Q: What does HSEsol give for Be3V2O8 in C2?
A: The ΔEf is -2.54 eV/atom.

Task: estimate the r²SCAN+rVV10 result for CsGdHgS3 in Cmcm.
Answer: centre of gravity of the occupied Hg 5d states with respect to the top of the valence band -6.42 eV, n(S 3p) per atom summed over filled states 4.9 and centre of gravity of the occupied S 3p states with respect to the top of the valence band -1.59 eV

Q: What does r2SCAN meta-GGA give for Ba2Pt4Ga3Si in P-4m2, No. 115?
A: The DOS at EF with SOC is 0.56 per eV per atom.

Task: estimate the r²SCAN+rVV10 result for Ba2YAlSe5 in P-1, No. 2.
Answer: average Bader volume per Ba atom 27.1 Å3, average Bader volume per Y atom 15.5 Å3, average Bader volume per Al atom 5.8 Å3 and average Bader volume per Se atom 37.4 Å3

Q: What does r²SCAN with HSE06's shift give for amorphous Si54Al28P18 oxide (remark: a learned potential made the glass)?
A: The theoretical optical band gap (Tauc) is 7.130 eV and the optical constant n at 633 nm is 1.480.

Q: What does r²SCAN+rVV10 give for a neutral Fe vacancy in beta-FeSe in P4/nmm (Fe-rich)?
A: The unrelaxed defect formation energy is 0.61 eV.

In experiments on LuTaO4 (P2/c), the electronic permittivity is 4.18 (M'-type fergusonite, P2/a, ceramic, 300 K, infrared reflectivity fit).
Task: estimate the HSE06 hybrid DFT result for M'-LuTaO4 in P2/c, No. 13.
Answer: high-frequency dielectric constant 4.15, index of refraction (n) 2.04, birefringence 0.074, sub-gap reflectivity R 0.117 and electronic polarisability 8.73 Å³ per formula unit

Q: What does r²SCAN+rVV10 with HSE06 band edges give for S on As's site in InAsS4 in I-4?
A: The N_unpaired (q = +1) is 0.00, the N_unpaired (q = 0) is 1 and the N_unpaired (q = -1) is 0.00.

Q: What does r2SCAN meta-GGA give for Y2Mo4O15 in P2_1/c, No. 14?
A: The modulus of elasticity in shear is 28.4 GPa, the Young's modulus of elasticity is 70.9 GPa, the Poisson's ratio ν is 0.25, the density ρ is 3.98 g/cm^3, the bulk modulus B is 43.4 GPa and the universal anisotropy index A^U is 0.69.

Q: What does r2SCAN meta-GGA give for V12Ga3Sn in Pmmm, No. 47?
A: The slope of ln(magnetic moment) vs. ln(volume) is 5.12 and the bulk modulus B is 135 GPa.

Q: What does HSE06 hybrid DFT give for C16H24Br2N4O2S2 in P-1?
A: The theoretical Eg^dir is 4.27 eV and the theoretical SOC-corrected band gap is 4.26 eV.

Task: estimate the HSE06 hybrid DFT result for CsLu2F7 in Cmmm, No. 65.
Answer: theoretical Eg^dir 8.81 eV, theoretical SOC-corrected band gap 8.73 eV and theoretical lowest direct energy gap with spin–orbit effects 8.73 eV

Task: estimate the r2SCAN meta-GGA result for ZrSn3O8 in Cmmm, No. 65.
Answer: ΔEf -2.30 eV/atom

Q: What does HSE06 hybrid DFT give for La5BiAs4 in R-3m?
A: The theoretical SOC-corrected band gap is 0.00 eV.

Q: What does r²SCAN, corrected for spin-orbit coupling give for Lu5Sn3 in P6_3/mcm, No. 193?
A: The ΔEf is -0.74 eV/atom.

Task: estimate the PET-OMat-S (machine-learned potential) result for MgBe4CdTe6 in P3.
Answer: mean atomic volume 26.6 Å3/atom

Task: estimate the PBEsol + SOC result for ThAs in Fm-3m, No. 225.
Answer: maximum phonon energy 24 meV

Task: estimate the HSE06 hybrid DFT result for Cs2VCl4F2 in C2/m, No. 12.
Answer: theoretical Eg^dir 3.11 eV

Q: What does r2SCAN meta-GGA give for Tl3LaO6 in P2_1/m, No. 11?
A: The electron density-of-states effective mass is 0.19 mₑ, the effective conduction band density of states (300 K) is 2.1e+18 cm⁻³, the energy offset of the second conduction band from the first is 2.36 eV, the hole eff. mass is 1.8 mₑ, the effective hole mass for density of states calculations is 5.3 mₑ and the Nv at room temperature is 3.1e+20 cm⁻³.

Q: What does r2SCAN meta-GGA give for YSc2AlN in P4/mmm, No. 123?
A: The absorptive part of the interband relative permittivity at 0.5 eV is 0.00, the absorptive part of the interband relative permittivity at 0.75 eV is 0.41, the absorptive part of the interband relative permittivity at 1 eV is 3.1, the absorptive part of the interband relative permittivity at 1.25 eV is 11, the absorptive part of the interband relative permittivity at 1.5 eV is 17 and the absorptive part of the interband relative permittivity at 2 eV is 26.

Q: What does r²SCAN+rVV10 give for C24H12Cl4N4O2S8 in P-1?
A: The mean Bader charge on carbon atoms is 0.15 e, the mean Bader charge on hydrogen atoms is 0.21 e, the mean Bader charge on oxygen atoms is -1.22 e, the mean Bader charge on nitrogen atoms is -1.30 e, the mean Bader charge on sulfur atoms is 0.31 e and the mean Bader charge on chlorine atoms is -0.23 e.

Task: estimate the r2SCAN meta-GGA result for VMoZn4 in F-43m, No. 216.
Answer: theoretical VBM–CBM gap 0.00 eV

Q: What does r²SCAN+rVV10 give for a-As21Ga29Ge11Se39 (remark: a learned potential made the glass; this method failed its lab check; its conductivities tend to be low)?
A: The AF thermal conductivity at 100 K is 0.199 W/m·K, the AF thermal conductivity at 150 K is 0.219 W/m·K, the AF thermal conductivity at 200 K is 0.227 W/m·K, the AF thermal conductivity at 250 K is 0.231 W/m·K, the AF thermal conductivity at 400 K is 0.236 W/m·K and the AF thermal conductivity at 500 K is 0.238 W/m·K.

As measured, YS (Fm-3m) has a = 5.496 Å (cubic).
Q: What does vdW-DF3-opt2 give for rock-salt YS in Fm-3m, No. 225?
A: The length of lattice vector a is 5.493 angstrom.